Calculated properties

[GGA-PBE] orthorhombic Cu2ZnSiS4: mass density = 3.94 g/cc, atomisation energy per atom = 3.68 eV/atom; vs experiment: density 3.94 g/cm³ (orthorhombic wurtz-stannite, observed)
[r²SCAN] As2Se3 (P21/c) (remark: doubtful: the k-points may have missed a band edge, or a crossing of bands): computed bandgap = 1.14 eV; vs experiment: band gap 1.99 eV (an indirect gap, at 10 K, by electroabsorption, on a single crystal)
[GGA-PBEsol] hcp Y, (11-20)-plane biaxial strain: +1.5%: εzz (z normal to the (11-20) plane) = -0.921 %
[r²SCAN] NaZn3GaO5 (P1): mass density = 5.00 g/cc, energy relative to the most stable decomposition products = 42 meV atom⁻¹, atomisation energy per atom = 4.02 eV/atom
[PET-OMAD-S (machine-learned potential)] Zn5S2Se3 (I-4m2), (100)-plane biaxial strain: +1.5%: E_strain = 3.714 meV atom⁻¹, half-trace of the in-plane stress tensor (compression negative) = 1.863 GPa
[r2SCAN+rVV10] LaBiTe3 (C2/m): mass density = 6.44 g/cc, energy relative to the most stable decomposition products = 92 meV atom⁻¹, atomisation energy per atom = 3.84 eV/atom
[the DFT code (rVV10)] Mg-based ZIF with F at ring position 2 and H at ring positions 4 and 5: mass density = 0.747 g/cc, largest cavity diameter (LCD) = 12.0 Å
[GGA-PBEsol] diamond-cubic Ge (Fd-3m) (remark: without LO-TO splitting): top zone-centre optical mode = 285 cm^-1; vs experiment: highest zone-centre phonon 300.7 cm⁻¹ (diamond, single crystal, 298 K, Raman scattering)
[r²SCAN] EuYB2O6 (Fm-3m): modulus of elasticity in shear = 137 GPa, E-modulus = 350 GPa
[r²SCAN] Mn3Si2 (I4/mmm): site magnetic moment (max.) = 4.02 Bohr magnetons, net magnetization = 1.42 T, Fermi-level spin polarization magnitude = 11 %, energy advantage of parallel spin alignment over the best alternative arrangement = 41.3 meV per magnetic atom
[HSE] BaPb2F6 (I4/mmm): total magnetic moment per atom = 0.00 Bohr magnetons per atom
[HSE] ScNbO4 (C2/m): computed bandgap = 4.81 eV; vs experiment: ScNbO4 (P2/c): optical gap 4.8 eV (from a fit with excitons, not a Tauc plot, at room temperature, by diffuse reflectance, on a powder)
[GGA-PBEsol] LaIr2B2 (I4/mmm): formation enthalpy = -0.67 eV/atom
[GGA-PBE] GaAl2PAs2 (P3m1), [0001] axis strained uniaxially by +1.5% (remark: doubtful): total (electronic + ionic) dielectric constant = 12.6
[r²SCAN] LiAgZnF6 (P-31c): mass density = 4.79 g/cc, atomisation energy per atom = 3.33 eV/atom
[r2SCANh] InRe3Se4Br2 (P-1): energy gap at the r²SCANh level = 1.90 eV